- monoclinic Ag1 Au7 In2 Sb2 (C2/m): r²SCAN worst-axis ρ0λ 29.8 ×10⁻¹⁶ Ω m²
- tetragonal Ba1 P1 Ru1 (P4/nmm), same cell size and shape as SrRuP: r²SCAN density of states N(E) averaged over approximately EF ± 0.2 eV 0.722 states/eV per atom, direction-averaged Drude plasma frequency 2.788 eV, basal-plane Drude plasma energy ħω_p 2.864 eV, unscreened plasma frequency along c 2.630 eV, directionally averaged resistivity–mean free path product 21.09 10⁻¹⁶ Ω m², in-plane ρ0 × λ (⊥ c) 20.63 10⁻¹⁶ Ω m²
- wurtzite GaN (P63mc): revPBE (remark: the highest polar mode's) frequency of the q = 0 transverse optical mode 515 cm-1; vs measured: zone-centre TO phonon = 561 cm⁻¹ (wurtzite, 298 K, E1, Raman)
- monoclinic Ba3 Sb4 Sn2 (C2/c): r2SCAN+rVV10 shifted to the HSE06 gap refractive index at 589 nm for light polarized at 52° to a 3.20, 589 nm refractive index for polarization 20° off the c-axis 3.82, real part of the refractive index for E ∥ b at 589 nm 4.09
- cubic Na₂S: BLYP computed bandgap energy 2.46 eV
- tetragonal Ag1 N2 P1 (I4̄2d): r²SCAN E_form -0.17 eV per atom
- hexagonal Cs1 Rb1 Se4 Y2 (P6̄m2): r2SCAN+rVV10 mean atomic volume 31.0 Å³/atom
- cubic Ni1 Np1 O6 Ra2 (Fm3̄m): r2SCAN+U absolute local spin moment on Ni including SOC 1.68 μB, absolute local spin moment on Np including SOC 1.07 μB, net spin moment μS from a spin-orbit calculation 2.94 μB per formula unit
- tetragonal Au2 Co1 Ta1 (P4mm): r²SCAN net magnetic moment μ 0.00 μB per atom
- Mn2VS4 (P4122): r2SCAN+rVV10 (remark: the magnetic order is undecided) net magnetic moment μ 0.86 μB per atom
- cubic Ge3 Ni12 V1 (Im3̄m): r²SCAN elastic shear modulus 100 GPa, Young's modulus 260 GPa
- monoclinic Ir1 O5 Sr1 Zn1 (C2/c): r²SCAN electron m* at 2° relative to the c axis 0.78 mₑ, effective electron mass at 2° to the a* axis 4.9 mₑ, effective mass of electrons along the crystallographic b axis 5.2 mₑ
- KMgH2F (P4/mmm): r²SCAN energy above the hull (EAH) 19 meV/atom, atomization energy per atom 3.04 eV per atom, ρ_calc 2.21 g/cm^3
- orthorhombic B4 Dy1 V1 (Pbam): r²SCAN color coordinate L* 74, colour parameter a* 0.00, CIELAB b* (+ yellow, − blue) 1, chroma C* 1
- monoclinic Ba2 Ca1 Pb1 S4 (P2/m): r2SCAN+rVV10 computed lowest direct band-gap energy E_dir 2.681 eV
- orthorhombic Ca1 Ga5 (Immm): r²SCAN Drude plasma frequency 6.22 eV, root-mean-square Fermi velocity 10.1 ×10⁵ m/s, ρ0λ product 14.0 ×10⁻¹⁶ Ω m², smallest principal plasma frequency 5.06 eV, ħω_p (max) 7.49 eV, best-axis ρλ 10.1 ×10⁻¹⁶ Ω m²
- orthorhombic Cu2 F7 Li3 (Cmc2₁): r²SCAN energy above the hull (EAH) 32 meV/atom, atomization energy per atom 4.03 eV per atom, ρ_calc 3.83 g/cm^3
- tetragonal B2 Hf2 In1 Ru5 (P4/mbm): r²SCAN electric field gradient Vzz at Hf -6.42 ×10²¹ V/m², asymmetry parameter of the electric field gradient at Hf 0.41, Hf NQCC (absolute value) 524 MHz, highest zero-field quadrupole resonance frequency of the Hf nuclei 110 MHz, electric field gradient Vzz at In 4.28 ×10²¹ V/m², asymmetry parameter of the electric field gradient at In 0.00
- cubic Lu1 N1 (Fm3̄m): HSE computed smallest direct gap 1.63 eV; vs measured: smallest direct gap = 1.55 eV (optical absorption edge)
- monoclinic Mg6 Se1 Te5 (C2/m), +1.2% [001]/[010] shear strain: LDA computed lowest direct band-gap energy E_dir 0.201 eV
- orthorhombic Sn3 Ti2 (Cmce): r²SCAN minimum titanium–tin bond distance d_min 2.78 Å
- RhIrGaAl (F-43m): r²SCAN Ga 4p orbital occupancy per atom 2.2, centre of gravity of the occupied Ga 4p states with respect to the Fermi energy -5.38 eV, Al 3p orbital occupancy per atom 2.0, centre of gravity of the occupied Al 3p states with respect to the Fermi energy -5.37 eV
- triclinic Ag3 Ge1 O4 (P1̄), element: Ag: r2SCAN, harmonic RMS displacement of Ag along one axis at 298 K (r2SCAN) 0.143 Å
- tetragonal Li1 Rh2 Si2 (P4/mbm), electrons in the conduction band: HSE06 with spin–orbit coupling Seebeck coefficient α for a doping density of 1e+18/cm³ at 300 K 1 μV/K, Seebeck coefficient α for a doping density of 1e+19/cm³ at 300 K 1 μV/K, Seebeck coefficient α for a doping density of 1e+20/cm³ at 300 K 1 μV/K, Seebeck coefficient α for a doping density of 1e+21/cm³ at 300 K 0 μV/K
- orthorhombic In9 Ni4 Pr11 (010) surface (Cmmm), outermost layer 2 In, subsurface 2 Pr: r²SCAN outward displacement of the outermost In atoms relative to the slab centre -0.06 Å
- tetragonal Ag1 In3 Sb2 Te2 (001) surface (P4̄m2): the study of adsorption in HSE06 (starting from r2SCAN+rVV10's structures) (remark: at this coverage) adsorption energy E_ads of H at the HSE06 level 1.80 eV
- monoclinic C2 Cd1 Cs1 O6 (C2/c): HSE computed bandgap energy 0.00 eV
- rhombohedral C₃H₁₂AlN (R3m): rVV10 computed bandgap energy 5.28 eV
- MgInAlS4 (I-4): r²SCAN electric field gradient Vzz at S -8.14 ×10²¹ V/m², asymmetry parameter of the electric field gradient at S 0.95, S NQCC (absolute value) 13.7 MHz, highest zero-field quadrupole resonance frequency of the S nuclei 7.78 MHz
- cubic Mg1 Pd4 Y1 (F4̄3m): r²SCAN R at λ = 450 nm 53 %, R at λ = 550 nm 66 %, R at λ = 633 nm 59 %, R at λ = 650 nm 59 %
- Au2AlSn2 (Cmc21): r²SCAN σ_abs/V for a small spherical nanoparticle in water at λ = 400–700 nm 15 μm²/μm³, σ_abs/V for a small spherical nanoparticle in water at λ = 700–1350 nm 3.7 μm²/μm³
- tetragonal Ag2 La5 Zn1 (I4/mcm), V_Zn⁰ defect, 32 atoms per supercell, pure elements as reference: PET-OMat-S (machine-learned potential) energy of formation 1.23 eV